## SnCN₂ (Pna2₁, #33)
r2SCAN results
volume: 17.2 Å³/atom

## Mg₄SnP₄ (P-43m, #215)
r2SCAN results
volume: 23.1 Å³/atom

## lanthanum digermanide (P6/mmm, #191)
PBEsol results
volume: 23.2 Å³/atom

## VO(OH)2 (C2/c)
r2SCAN+rVV10 results
volume: 8.3 Å³/atom

## Bi₃GaTe₃Cl₆ (P31m, #157), spin polarisation off
r2SCAN+D4 results
volume: 34.2 Å³/atom

## K4MgH6 (R-3c)
r2SCAN+rVV10 results
volume: 17.9 Å³/atom

## BaPdO₂ (Cmcm, #63)
r2SCAN+rVV10 results
volume: 17.3 Å³/atom

## NaMoF₄ (C2/c, #15)
r2SCAN results
volume: 13.2 Å³/atom

## Li₂Be₃GeN₄ (P-3m1, #164)
r2SCAN results
volume: 8.5 Å³/atom

## Cu₄SeCl₄ (I-4, #82)
r2SCAN+rVV10 results
volume: 20.7 Å³/atom

## SrCuGe₂O₆ (P-1, #2)
r2SCAN results
volume: 14.4 Å³/atom

## Cs₄SnSiP₄ (C2, #5)
r2SCAN+rVV10 results
volume: 38.7 Å³/atom

## W₂CoBe₂ (Immm, #71)
r2SCAN results
volume: 11.1 Å³/atom

## alpha-Zr₂N₂S
r2SCAN+rVV10 results
volume: 14.5 Å³/atom
lab value: volume = 14.43 Å³/atom (diffraction)

## WMoCo₆ (P-6m2, #187)
MACE-MPA-0 (machine-learned potential) results
volume: 11.6 Å³/atom

## cubic zinc selenide, +0.75% (001) biaxial strain
PBEsol results
volume: 22.4 Å³/atom
lab value: unstrained ZnSe (F-43m): volume = 22.76 Å³/atom (diffraction)

## B2 nickel monoaluminide (Pm-3m, #221)
PBEsol results
volume: 11.7 Å³/atom
lab value: volume = 11.96 Å³/atom (diffraction)

## BST50 (Pmm2, #25)
r2SCAN results
volume: 12.5 Å³/atom

## C₄H₂P₂OCl₄ (P-42₁m, #113)
r2SCAN+D4 results
volume: 19.4 Å³/atom
lab value: volume = 19.62 Å³/atom (193 K, diffraction)

## LiPbTb₃Te₃ (Pm-3m, #221)
r2SCAN results
volume: 29.7 Å³/atom

## RbGdRu₄P₄ (P4/mmm, #123)
r2SCAN results
volume: 18.8 Å³/atom

## FeCo2Ni4Au (Pmm2), +2% biaxial strain in the (100) plane
EAM (force field) results
volume: 11.9 Å³/atom

## CrSeI (I4₁md, #109)
PBE results
volume: 26.8 Å³/atom

## TiSnS₄ (I-4, #82)
AM05 results
volume: 27.0 Å³/atom